Computed values

cubic LaN2 (space group Fm-3m) by rSCAN -> electronic density of states near the Fermi level (within about 0.2 eV) 1.386 states/eV per atom, mean Fermi speed 3.113 10⁵ m/s
Cu (space group Fm-3m), -2.4% biaxial strain in the (001) plane, other dimensions held by WC -> electronic density of states near the Fermi level (within about 0.2 eV) 0.289 states/eV per atom, mean Fermi speed 11.04 10⁵ m/s, free-carrier plasma energy averaged over all directions 9.323 eV, ħω_p,ab 9.317 eV, ħω_p,c 9.336 eV, orientation-averaged ρλ product 6.291 10⁻¹⁶ Ω m² [experiment: unstrained Cu (Fm-3m): plasma energy = 8.8 eV (by fitting optical data), plasma energy = 8.76 eV (Drude fit to optical data), plasma energy = 9.3 eV (optical constants)]
TaS2, freestanding sheet, two layers, parallel, S over S by LDA -> electronic density of states near the Fermi level (within about 0.2 eV) 0.536 states/eV per atom
half-Heusler LuAuSn by LDA -> electronic density of states near the Fermi level (within about 0.2 eV) 0.066 states/eV per atom